B1 ZrC: calculated and measured properties

Heat capacity at 300 K: calculated: a learned potential, quasi-harmonic to first order, at constant pressure, without any electrons' part, on a structure that the potential relaxed and DFT didn't 37.4 J/(K mol ZrC); DFT (PBEsol) 37.9 J/(K mol ZrC); r2SCAN, quasi-harmonic to first order, at constant pressure 38.4 J/(K mol ZrC); PET-OMAD-S (machine-learned potential) 38.22 J/(K mol ZrC); DFT (PBE) 38.52 J/(K mol ZrC); PBEsol, quasi-harmonic to first order, at constant pressure 38 J/(K mol ZrC); r2SCAN meta-GGA 38.18 J/(K mol ZrC); PBEsol, quasi-harmonic to first order, at constant pressure, with the electrons' part, if any 38 J/(K mol ZrC); r2SCAN, quasi-harmonic to first order, at constant pressure, with the electrons' part, if any 38.4 J/(K mol ZrC) | measured: 9.13 cal/(mol K) (heat capacity, 298.15 K); 37.8 J/(mol K) (heat capacity, B1)
Debye temperature: calculated: HSE06 hybrid DFT 733 K; DFT (PBE) 697 K; r2SCAN+D3 721 K; AM05 710.3 K; r2SCAN meta-GGA 714.7 K; rVV10 686 K; r2SCAN0 747 K; WC 711.3 K; r2SCAN+D3(BJ)-ATM 719.8 K; RPBE 685 K; vdW-DF-cx 707 K; optB86b-vdW 703 K; PBE0 738 K; DFT-LDA 719.9 K | measured: 617 K (NaCl type, 298 K, diffraction, X-ray Debye-Waller factors)
Shear modulus: calculated: PBE0 184 GPa; HSE06 hybrid DFT 182 GPa; DFT (PBE) 163.3 GPa; revPBE 158 GPa; WC 171.3 GPa; rVV10 157 GPa; vdW-DF2 147 GPa; r2SCAN meta-GGA 172 GPa; DFT-LDA 177 GPa; rev-vdW-DF2 167 GPa; OFR2 172 GPa; PET-OMat-S (machine-learned potential) 155.7 GPa; B3LYP 171 GPa; DFT (PBEsol) 171 GPa | measured: 162 GPa; 168 GPa (average shear modulus); 163.5 GPa (isotropic average); 172 GPa (single crystal, 298 K)
Resistivity at 300 K: calculated: phonons alone in r2SCAN, at 300 K 18.22 μΩ cm; DFT (PBEsol) 16.11 μΩ cm; r2SCAN meta-GGA 18.14 μΩ cm | measured: 42 μΩ cm (298 K)
Bulk modulus: calculated: r2SCAN meta-GGA 230.8 GPa; revTPSS 229 GPa; r2SCAN, Reuss's bound at 300 K 224 GPa; PBE0 239 GPa; DFT (PBEsol) 236.9 GPa; WC 234.8 GPa; AM05 236.5 GPa; DFT (PBE) 223.1 GPa; r2SCANh 235 GPa; HSE06 hybrid DFT 238 GPa; DFT-LDA 248 GPa; PET-OMat, Reuss's bound at 300 K, on a structure that the potential relaxed and DFT didn't 207 GPa; PBE+D3 233 GPa; PET-MAD, Reuss's bound at 300 K, on a structure that the potential relaxed and DFT didn't 207 GPa | measured: 206 GPa (298 K)
Formation energy: calculated: PBE+D3 -0.921 eV/atom; r2SCAN meta-GGA -1.003 eV/atom; optB88-vdW -0.973 eV/atom; DFT (PBEsol) -0.936 eV/atom; DFT (PBE) -0.929 eV/atom; OFR2 -1.046 eV/atom; PBE0 -0.982 eV/atom; HSE06 hybrid DFT -0.98 eV/atom; PET-OMATPES (a learned potential that was trained on r2SCAN), at its own relaxed structure and not DFT's -1.016 eV/atom; BEEF-vdW -0.853 eV/atom; PET-MAD (a learned potential that was trained on r2SCAN), at its own relaxed structure and not DFT's -1.005 eV/atom; DFT-LDA -0.937 eV/atom; SCAN -0.989 eV/atom; vdW-DF3-opt2 -0.967 eV/atom | measured: -48.5 kcal/mol, or -1.05 eV/atom (formation enthalpy, 298 K); -47 kcal/mol, or -1.02 eV/atom (formation enthalpy, single crystal, 298.15 K); -47.7 kcal/mol, or -1.03 eV/atom (formation enthalpy, cubic); -202.1 kJ/mol, or -1.047 eV/atom (formation enthalpy, cubic, NaCl-type)